Computed values

Formula	Symmetry	System	Theory	Remark	Result	expt.
Mg5Pd2Ag	Pbam	-	r2SCAN	-	density of states at the Fermi level 0.32 per eV per atom	-
Ba2PtO3	Immm	-	r2SCAN	-	pressure coefficient of the band gap dE_g/dP 7.9 meV/GPa; theoretical change in band gap per unit volumetric strain -0.77 eV; bulk modulus under hydrostatic loading 97.9 GPa	-
orthorhombic lanthanum titanium trioxide	-	-	r²SCAN+U	-	total magnetic moment per atom 0.00 Bohr magnetons per atom	LaTiO3 (phase not stated): saturation moment per atom = 0.0014 μB (polycrystal, 4.2 K, weak ferromagnet, approximate value)
hexagonal perovskite Ba5Ta4O15 (0001) covered by trigonal MgBr2 (0001)	-	-	r²SCAN+rVV10 with HSE06 band edges	-	valence-band offset (MgBr2 minus Ba5Ta4O15) -1.87 eV; conduction-band offset (MgBr2 minus Ba5Ta4O15) -0.754 eV	-
Pb3HgTe4	P4/mmm, tetragonal	at 4 gigapascals	SCAN	-	reflectance at 589 nm 65.25 %; index of refraction n for 193 nm light 1.243; extinction coefficient k at 193 nm 1.337	-
ordered RhSn0.5Ge0.5	P21/c, monoclinic	-	r2SCAN	-	density of states at the Fermi level with spin-orbit coupling 0.43 per eV per atom	-
orthorhombic thulium manganite	-	-	r²SCAN+U	-	Curie point with 4f moments omitted 84 K; mean-field ordering temperature excluding 4f moments 134 K; Curie–Weiss temperature excluding 4f moments 134 K; bandwidth of the spin-wave dispersion 36 meV; magnon stiffness constant D 30 meV Å²; exchange stiffness parameter 0.86 pJ/m	-
Ti2Pt2AlSb	I-42d, tetragonal	-	r2SCAN	-	Fröhlich polaron coupling constant for holes 0.473; hole-polaron binding energy Eb 15 meV; average longitudinal optical (LO) phonon energy 31 meV	-
caesium metavanadate (CsVO3)	Pbcm, orthorhombic	-	PBEsol	-	b 12.161 Å; c-axis lattice parameter 5.770 Å	a = 5.393, b = 12.249, c = 5.786 Å (diffraction, on the paper's own axes)
PrCuSn2	Cmcm, orthorhombic	-	r2SCAN	-	absorption cross section per particle volume (C_abs/V) for a small sphere immersed in water, 400 to 700 nm 15 μm²/μm³; absorption cross section per particle volume (C_abs/V) for a small sphere immersed in water, 700 to 1350 nm 4.3 μm²/μm³	-
CaIrF6	R-3, rhombohedral	-	HSE06	-	theoretical band gap Eg 2.10 eV	-
β-Si3N4	P63/m	C on N's site next to Mg on Si's site	r2SCAN	C_N–Mg_Si can rearrange into a lower defect	association energy (> 0 is attractive) for C_N^+1 + Mg_Si^0 -> (C_N-Mg_Si)^+1 0.67 eV; association energy (> 0 is attractive) for C_N^+1 + Mg_Si^-1 -> (C_N-Mg_Si)^0 0.99 eV; association energy (> 0 is attractive) for C_N^0 + Mg_Si^-1 -> (C_N-Mg_Si)^-1 0.23 eV; association energy (> 0 is attractive) for C_N^0 + Mg_Si^-2 -> (C_N-Mg_Si)^-2 -0.74 eV; association energy (> 0 is attractive) for C_N^-1 + Mg_Si^-2 -> (C_N-Mg_Si)^-3 -2.10 eV	-
zinc-blende gallium(III) arsenide	-	-	HSEsol	-	ωTO(Γ) 275 cm⁻¹	zone-centre TO phonon = 267 cm⁻¹ (zincblende, neutron scattering)
MgCo3Al2	P4/mmm, tetragonal	-	r2SCAN	-	plasma energy 4.16 eV; rms electron group velocity at EF 4.98 ×10⁵ m/s; ρ0λ product 14.6 ×10⁻¹⁶ Ω m²; lowest Drude plasma frequency 3.56 eV; largest principal plasma frequency 4.43 eV; ρλ along the most favorable axis 12.8 ×10⁻¹⁶ Ω m²	-
ScMg2Cu	Cmcm, orthorhombic	-	r2SCAN	-	absorption cross section per particle volume (C_abs/V) for a small sphere immersed in water, 400 to 700 nm 28 μm²/μm³; absorption cross section per particle volume (C_abs/V) for a small sphere immersed in water, 700 to 1350 nm 4.1 μm²/μm³	-
α-quartz germania	P3121, trigonal	under biaxial strain of +1.5% in the (0001) plane	PET-OMAD-S (machine-learned potential)	-	lowest ω_opt(Γ) (< 0 if imaginary) 111.6 cm⁻¹	-
Cs4YNp3S8	R-3m, rhombohedral	-	r²SCAN+rVV10	-	Y–S nearest-neighbor distance 2.78 Å; Np–S nearest-neighbor distance 2.82 Å; Cs–S nearest-neighbor distance 3.47 Å	-
Ag2MgGeS4	Pmn21, orthorhombic	free carriers (electrons)	HSE06 + spin-orbit coupling	-	absolute Seebeck coefficient S(T = 900 K) at doping level N = 1e+18 cm⁻³ -462 uV/K; absolute Seebeck coefficient S(T = 900 K) at doping level N = 1e+19 cm⁻³ -268 uV/K; absolute Seebeck coefficient S(T = 900 K) at doping level N = 1e+20 cm⁻³ -111 uV/K	-
Y3Sc3CuSi2	P-62m, hexagonal	-	PET-MAD-S 1.6 (machine-learned potential)	-	cell volume per atom 22.7 Å³ per atom	-
BaZrV2O8	P-3m1	holes	r²SCAN + spin-orbit coupling	-	absolute Seebeck coefficient S(T = 600 K) at doping level N = 1e+18 cm⁻³ 734 uV/K; absolute Seebeck coefficient S(T = 600 K) at doping level N = 1e+19 cm⁻³ 536 uV/K; absolute Seebeck coefficient S(T = 600 K) at doping level N = 1e+20 cm⁻³ 340 uV/K; absolute Seebeck coefficient S(T = 600 K) at doping level N = 1e+21 cm⁻³ 168 uV/K	-
La6NiSb2	P-62m, hexagonal	-	r²SCAN+rVV10	-	log-log slope of magnetic moment versus volume 4.28; bulk modulus under hydrostatic loading 46.0 GPa	-
olivine magnesium orthogermanate	-	-	r2SCAN	-	constant-volume specific heat (Cv, 298 K) 0.680 J/g·K	-
ordered CdS0.2Te0.8	R3m, rhombohedral	(11-20) slab, slab thickness = 4.5 Å	PBEsol	-	surface ionization energy 5.48 eV	-
Ni2Pt3Zn	P4/mmm, tetragonal	-	r2SCAN	-	local magnetic moment on Ni 0.98 μB	-